{"compound": "ordered Si0.5Ge0.5", "space_group": "#164", "method": "PET-OMAD-S (machine-learned potential)", "lowest Γ-point phonon frequency excluding acoustic modes (imaginary reported as negative) [cm^-1]": 74.56, "coefficient of linear expansion at 300 K averaged over the three principal axes [10⁻⁶/K]": 3.455, "α_⊥c(300 K) [10⁻⁶/K]": 4.947, "linear thermal expansion coefficient parallel to the c axis at 300 K [10⁻⁶/K]": 0.471, "average Grüneisen parameter at 300 K": 0.465, "C_p at 300 K [J/(mol K)]": 21.74}
{"compound": "marcasite FeTe2", "space_group": "Pnnm", "system": "at 3 GPa", "method": "DFT (PBEsol)", "lowest Γ-point phonon frequency excluding acoustic modes (imaginary reported as negative) [cm^-1]": 116.0, "coefficient of linear expansion at 300 K averaged over the three principal axes [10⁻⁶/K]": 7.909, "average Grüneisen parameter at 300 K": 1.530, "C_p at 300 K [J/(mol K)]": 70.53, "entropy (298.15 K) [J/(mol K)]": 90.99, "experiment": "FeTe2 (Pnnm) at ambient pressure: heat capacity 17.6 cal/(mol K) (298 K), standard entropy 100.2 J/(mol K) (298.15 K, calorimetry)"}